{"compound": "WS2, doped with 10^20.7 cm⁻³ Nb, grown at 600 °C with anion share 0", "method": "r²SCAN", "log10 of the holes per cm³": 20.70, "acceptor level [eV]": 0.110, "supersaturation [eV]": 0.476}
{"compound": "β-Li3Sb", "system": "under uniaxial strain of +1.6% in the [110] direction, other dimensions fixed", "method": "GGA-PBEsol", "hole mass (harmonic mean over directions) [m_e]": 0.272, "energy relative to the unstrained cell [meV/atom]": 1.099, "uniaxial stress, positive in tension [GPa]": 1.330}
{"compound": "Sc4Se3S", "space_group": "Pm-3m", "method": "PET-OMAD-S (machine-learned potential)", "volume [Å³/atom]": 19.0}
{"compound": "BaCuScTe3", "space_group": "Cmcm, no. 63", "method": "r²SCAN+rVV10", "formation energy [eV/atom]": -1.37}
{"compound": "inverse perovskite InNSc3", "method": "GGA-PBEsol", "density of states within about 0.2 eV of the Fermi level [states/eV per atom]": 0.460, "shear modulus (Hill average) [GPa]": 88.97, "Young's modulus (Hill average) [GPa]": 212.2, "elastic constant C11 [GPa]": 234.3, "elastic constant C12 [GPa]": 55.45, "elastic constant C44 [GPa]": 88.66}
{"compound": "Ba2LaAg5S6", "space_group": "C2/m", "method": "r²SCAN", "density-of-states mass of the electrons [mₑ]": 0.85, "electron mass in the lightest direction [mₑ]": 0.45, "electron mass in the heaviest direction [mₑ]": 3.61, "electrons' distance to the next band at their edge [eV]": 0.85, "density-of-states mass of the holes [mₑ]": 1.41, "hole mass in the lightest direction [mₑ]": 0.69}
{"compound": "β-AgLi", "space_group": "Pm-3m, no. 221", "system": "(110)-plane biaxial strain: -1%", "method": "LDA", "volume [Å³/atom]": 14.0, "experiment": "unstrained AgLi (Pm-3m): volume = 15.90 Å³/atom (diffraction)"}
{"compound": "CSi3", "space_group": "P3m1, no. 156", "method": "GGA-PBE", "density of states within about 0.2 eV of the Fermi level [states/eV per atom]": 0.161}
{"compound": "AlCa2Na5O16P4", "space_group": "Cc, no. 9", "method": "HSE", "theoretical band gap [eV]": 6.62}
{"compound": "ZnPt(CN)4", "space_group": "P42/mcm", "method": "r²SCAN", "volume [Å³/atom]": 19.3}
{"compound": "CdZnSe2", "space_group": "R3m", "method": "GGA-PBEsol", "elastic constant C33 [GPa]": 102.6, "elastic constant C44 [GPa]": 17.59, "Poisson's ratio (Hill average)": 0.341, "longitudinal speed of sound in a polycrystal [km/s]": 3.900, "transverse speed of sound in a polycrystal [km/s]": 1.914, "elastic Debye temperature [K]": 218.2}
{"compound": "CsSnH3", "space_group": "Cm", "method": "r²SCAN+rVV10", "formation energy [eV/atom]": -0.14}
{"compound": "periclase (MgO)", "system": "under biaxial strain of -1.5% in the (001) plane, other dimensions fixed", "method": "GW (G₀W₀@PBE)", "theoretical band gap [eV]": 7.50, "experiment": "unstrained MgO (Fm-3m): band gap = 7.8 eV"}
{"compound": "MoS8W3", "space_group": "Imm2, no. 44", "system": "(010)-plane biaxial strain: +1.5%", "method": "LDA", "theoretical band gap [eV]": 0.72, "experiment": "Mo0.25W0.75S2 (alloy, P63/mmc): optical gap = 1.9 eV (1 layer, reflectance contrast at room temperature)"}
{"compound": "F2OScTl", "space_group": "P4/mmm, no. 123", "method": "r²SCAN", "density [g/cm³]": 6.87, "energy above competing phases [meV/atom]": 105, "cohesive energy [eV/atom]": 5.24}
{"compound": "fluorite-type H2La", "method": "r²SCAN", "volume [Å³/atom]": 15.2, "experiment": "volume = 15.09 Å³/atom (diffraction)"}
{"compound": "Mo2TaW", "space_group": "Fm-3m, no. 225", "method": "GGA-PBEsol", "formation energy [eV/atom]": -0.14}
{"compound": "IrO4V", "space_group": "P21, no. 4", "method": "r²SCAN", "theoretical band gap [eV]": 0.00}
{"compound": "cubic AlSb", "system": "(001)-plane biaxial strain: +4.5%", "method": "GGA-PBEsol", "bulk modulus [GPa]": 44, "experiment": "unstrained AlSb (4-coordinated, F-43m): bulk modulus = 57.3 GPa"}
{"compound": "rock-salt FNa", "method": "HSE06@PBE", "theoretical smallest direct gap [eV]": 8.442, "experiment": "band gap = 11.5 eV"}
{"compound": "Ge3N8SiSn2", "space_group": "Pm, no. 6", "method": "r²SCAN", "volume [Å³/atom]": 13.1}
{"compound": "BaRa5", "space_group": "Cmmm, no. 65", "method": "r²SCAN", "volume [Å³/atom]": 71.5}
{"compound": "alpha-CrHO2", "space_group": "R3m, no. 160", "method": "PBE+U", "formation energy [eV/atom]": -1.95, "experiment": "Cr2O3(H2O) (phase not stated): formation enthalpy = -360 kcal/mol (298 K)"}
{"compound": "cotunnite-type CaH2", "system": "lanthanum-for-calcium substitution (La_Ca), 1 in every 8 substituted", "method": "GGA-PBEsol", "remark": "doubtful", "net spin moment of the cell [μB]": 0.495, "largest spin moment on one atom [μB]": 0.052}
{"compound": "Ir3Rh", "space_group": "P-6m2, no. 187", "method": "PET-OMat-S (machine-learned potential)", "lowest optical phonon at the zone centre (negative if imaginary) [cm⁻¹]": 78.96}
{"compound": "Mo2NaS4", "space_group": "C2/m, no. 12", "method": "GGA-PBEsol", "volume [Å³/atom]": 18.8}
{"compound": "Be5Lu", "space_group": "P6/mmm, no. 191", "system": "element: Lu", "method": "PBEsol, harmonic", "root-mean-square displacement of Lu along one axis at 298 K by PBEsol [Å]": 0.067}
{"compound": "La2GeI2", "space_group": "P-3m1", "method": "HSE", "theoretical least direct gap [eV]": 0.71}
{"compound": "SbO(AsO4)", "space_group": "C2/c", "method": "r²SCAN", "formation energy [eV/atom]": -1.38}
{"compound": "LiInSe2", "space_group": "P-42c", "method": "r²SCAN", "theoretical band gap [eV]": 1.85, "experiment": "LiInSe2 (Pna21): band gap = 2.83 eV (300 K, UV-vis-NIR transmission)"}
{"compound": "H5RhSr2", "space_group": "Pmn21, no. 31", "method": "HSE", "theoretical band gap [eV]": 1.39}
{"compound": "MgMnO2", "space_group": "R-3m, no. 166", "system": "double counting: following, kelvin: 600", "method": "PBEsol+DMFT at 600 K, paramagnetic", "gap of the paramagnet by DMFT [eV]": 4.0, "paramagnet's largest lasting local moment along one axis by DMFT [μB]": 4.8, "largest instantaneous local moment along one axis by DMFT [μB]": 4.86}